DFT-HSE06 gives a N-on-O substitution (N_O) in tetragonal ZrOTe (P4/nmm) a (1−/0) charge transition level above the VBM of 0.02 eV and a (1−/0) charge transition level below the CBM of 1.27 eV.

r2SCAN+rVV10 gives monoclinic Co2TaS3 (P2_1/m) an electron occupation of the 3d subshell per cobalt atom of 7.7, a centre of gravity of the occupied Co 3d states with respect to the Fermi energy of -2.64 eV, an electron occupation of the 5d subshell per tantalum atom of 3.9, an electron occupation of the 3p subshell per sulfur atom of 4.5 and a centre of gravity of the occupied S 3p states with respect to the Fermi energy of -4.77 eV.

DFT-HSE06 predicts that orthorhombic strontium orthostannate (Sr2SnO4) (Fddd) has a theoretical minimum direct band gap of 4.094 eV and a median photon energy hν for optical transitions of 10.38 eV. As measured, Sr2SnO4 (Cmce) has an optical gap of 4.6 eV (roughly, at an unstated temperature, by optical absorption).

DFT-r2SCAN predicts that monoclinic Zr2IrSi2 (C2/m) has a Zr 4d contribution to N(EF) in states per eV per Zr atom of 0.69, an Ir 5d contribution to N(EF) in states per eV per Ir atom of 0.43 and a Si 3p contribution to N(EF) in states per eV per Si atom of 0.13.

r2SCAN+rVV10 predicts that tetragonal AuInSe2 (I-42m) has an E_f of -0.43 eV per atom.

DFT-r2SCAN predicts that cubic NiHg4 (Im-3m) has a V/N of 22.4 Å³/atom.

optPBE-vdW gives orthorhombic MgSbAs (Pna2_1) an E_f of -0.24 eV per atom.

DFT-r2SCAN predicts that orthorhombic Bi2CuScS5 (Cmc2_1) has an average Bader volume of Bi of 24.1 Å3, an average Bader volume of Cu of 13.3 Å3, an average Bader volume of Sc of 10.2 Å3 and an average Bader volume of S of 27.0 Å3.

r2SCAN+rVV10 predicts that the (001) tetragonal AgPb4O4Cl surface (P4/n) (half a plane of Cl termination above 4 Pb) has a direction-averaged surface stress (tensile positive) of 0.2 N/m.

DFT-PBEsol gives the (001) triclinic Ba8Ga3 surface (P-1) a surface energy per unit area of 0.40 J/m2.

DFT-HSE06 predicts that AgW2SbO8 (C2/m) has a theoretical band-gap energy of 3.26 eV.

PET-OMAD-S (machine-learned potential) predicts that hexagonal-diamond Ge (P63/mmc) has a K0 of 60 GPa. When Ge (4-coordinated, Fd-3m) is measured, the bulk modulus is 75 GPa.

DFT-r2SCAN gives h-TiAl2 (at 300 K) (remark: metallic, and in good metals electrons carry most of the heat; the lattice part leaves out scattering by electrons, so may be too high) a κel at 300 K from the Wiedemann–Franz relation of 45 W/m·K, an a-axis lattice thermal conductivity of 28 W/m·K, a lattice contribution to the b-axis thermal conductivity of 23 W/m·K and a c-axis phonon thermal conductivity kph of 28 W/m·K.

DFT-r2SCAN predicts that tetragonal Ni4Zn2Si (P4/mmm) (partner: GaN(10-10), face: (1 1 1)) has a work of adhesion to GaN(10−10) (r2SCAN) of 1.86 J/m2 and a Wad/W_coh on GaN(10−10) (r2SCAN) of 0.48.

DFT-r2SCAN gives tetragonal SrIrPdAl2 (P4/nmm) a C11 of 141 GPa, a C12 of 68.4 GPa, a C13 of 96.8 GPa, a C33 of 140 GPa, a C44 of 38.0 GPa and a C66 of 13.8 GPa.

DFT-PBE predicts that hexagonal Gd5Si3 (P6_3/mcm) has a magnetic moment of 4.68 μB/atom.